DFT results

crystal  functional  calculated E_gap [eV]  measured
defect stannite ZnIn2Se4  hybrid DFT (HSE06)  1.81  ZnIn2Se4 (I-42m): band gap = 1.82 eV (film, 293 K, optical absorption)